Simulation summary

## P-6m2 MoP(0001) on Pbcn MgNb2O6(100)
r2SCAN+rVV10 results
remark: this method failed a lab check: work of separation
work of separation: 1.54 J/m²

## Y166 (YMn6Sn6) (P6/mmm)
PBEsol results
electron phonon coupling lambda (carriers by spin, minority): 0.24
transport electron phonon coupling (carriers by spin, minority): 0.25

## Y3Mg3Pt2Au (P-62m)
r2SCAN results
bulk modulus: 86 GPa

## C12H7LaN2O7 (Cc)
r2SCAN+rVV10 results
energy above hull: 187 meV/atom
cohesive energy: 5.66 eV/atom
density: 2.42 g/cm³

## Ca3AsCl3 (Pm-3m), Cl vacancy (V(Cl)), in the growth that favours it most
r2SCAN+rVV10 with HSE06 band edges results
formation energy with Fermi level in mid gap: 0.56 eV

## ZrNbMn2Ge2 (P4mm)
PET-OMat-S (machine-learned potential) results
elastic constant C44: 80.74 GPa
Poisson's ratio (Hill average): 0.261
longitudinal speed of sound in a polycrystal: 5.747 km/s
transverse speed of sound in a polycrystal: 3.268 km/s
elastic Debye temperature: 431.4 K

## bismuth thiobromide (BiSBr) (P2_1/m), +0.8% biaxial strain in the (100) plane
rVV10 results
volume: 30.8 Å³/atom
experimental value: unstrained BiSBr (Pnma): volume 26.00 Å³/atom (diffraction)

## LuPdCuCd (F-43m)
r2SCAN results
plasma frequency: 6.65 eV
rms Fermi velocity: 7.95 ×10⁵ m/s
resistivity times mean free path: 9.20 ×10⁻¹⁶ Ω m²

## Sr6Ta2O11 (P1)
r2SCAN results
remark: signs depend on the cell's orientation
Pockels coefficient (r31): 0.05 pm/V
Pockels coefficient (r11): -0.04 pm/V
Pockels coefficient (r42): -0.04 pm/V
Pockels coefficient (r53): -0.03 pm/V
Pockels coefficient (r33): -0.02 pm/V
Pockels coefficient (r63): 0.01 pm/V

## Sc4ZrZn (P4/mmm), Ag on the Zn site (Ag(Zn)), 1 in 4
r2SCAN+SOC results
density of states within about 0.4 eV of the Fermi level: 1.251 states/eV per atom

## lanthanum diselenide (LaSe2) (Immm), +0.75% biaxial strain in the (010) plane
PBEsol results
lowest optical phonon at the zone centre (negative if imaginary): 10.84 cm⁻¹

## α-quartz silicon(IV) oxide (P3_221), complex formed by a Si vacancy and As on the Si site (V(Si)–As(Si))
HSE06 results
remark: As_Si–v_Si(-1) has rearranged away from the named sites; the host may rearrange around As_Si–v_Si(-1)
net spin moment (charge -1): 0 μB